The atomic electron affinity of sodium is 53 kJ/mol.

What is the atomic electron affinity of magnesium? It is zero or negative, since the atom doesn't bind an extra electron.

The atomic electron affinity of aluminum is 42 kJ/mol.

In the gas phase, silicon has an atomic electron affinity of 134 kJ/mol as a free atom.

The measured atomic electron affinity of phosphorus is 72 kJ/mol.

What is the atomic electron affinity of sulfur? It is 200 kJ/mol.